Experimental results

## CsBr (CsCl type, Pm-3m, 2 atoms per cell)
Experimental results
volume of the unit cell: 79.51 Å³

## LaTaO4 (P21/c, 24 atoms per cell, diffraction)
Experimental results
volume of the unit cell: 326.1 Å³

## TiCr2 (Fd-3m, Z = 8)
Experimental results
volume of the unit cell: 329.9 Å³

## Sn (beta-Sn, tetragonal, I41/amd, 4 atoms per cell, powder, XRD)
Experimental results
volume of the unit cell: 108.2 Å³

## Na2AlNiF7 (Imma, Z = 4, powder)
Experimental results
volume of the unit cell: 518.9 Å³

## RbErS2 (R-3m, hexagonal axes, Z = 3)
Experimental results
volume of the unit cell: 320.1 Å³

## MnPt3 (Pm-3m, Z = 1, diffraction)
Experimental results
volume of the unit cell: 59.18 Å³

## LaB2C2 (P42/mmc, Z = 2, diffraction)
Experimental results
volume of the unit cell: 115.7 Å³

## CsPbF3 (Pm-3m, 5 atoms per cell)
Experimental results
volume of the unit cell: 110.6 Å³

## Cs2MnBi2S5 (Pnma, Z = 4, 153 K, X-ray diffraction)
Experimental results
volume of the unit cell: 1207 Å³

## PrFe4Cu3O12 (Im-3, 40 atoms per cell, 300 K, diffraction)
Experimental results
volume of the unit cell: 405.8 Å³

## Li3B7O12 (P-1, 44 atoms per cell, diffraction)
Experimental results
volume of the unit cell: 411.2 Å³

## NdSe (Fm-3m, 8 atoms per cell, diffraction)
Experimental results
volume of the unit cell: 203.2 Å³

## HoRe2 (MgZn2 type (C14), P63/mmc, Z = 4)
Experimental results
volume of the unit cell: 220 Å³

## EuGa2Al2 (I4/mmm, 10 atoms per cell, single crystal, 298 K, synchrotron single-crystal X-ray diffraction)
Experimental results
volume of the unit cell: 206.5 Å³

## EuAuIn (Pnma, 12 atoms per cell, single crystal, single-crystal X-ray diffraction)
Experimental results
volume of the unit cell: 300.4 Å³

## LaAlO3 (cubic, Pm-3m, Z = 1, cubic cell)
Experimental results
volume of the unit cell: 54.53 Å³

## SmF3 (P6322, Z = 6, diffraction)
Experimental results
volume of the unit cell: 303 Å³

## FeS (mackinawite, P4/nmm, Z = 2, listed as Fe(1+x)S)
Experimental results
volume of the unit cell: 67.94 Å³

## H2C2N (Pna21, Z = 8, 235 K, diffraction)
Experimental results
volume of the unit cell: 418.2 Å³

## C4H9I2Si (P-1, 32 atoms per cell, 293 K, diffraction)
Experimental results
volume of the unit cell: 443.8 Å³

## C8H11Cl2CuN2 (P-1, 48 atoms per cell, 193 K, diffraction)
Experimental results
volume of the unit cell: 504.4 Å³

## ZrV2 (Fd-3m, Z = 8, hydrogen-free compound)
Experimental results
volume of the unit cell: 411.8 Å³

## Sr2VO4 (K2NiF4 type, I4/mmm, 14 atoms per cell, powder, X-ray and neutron diffraction)
Experimental results
volume of the unit cell: 185.2 Å³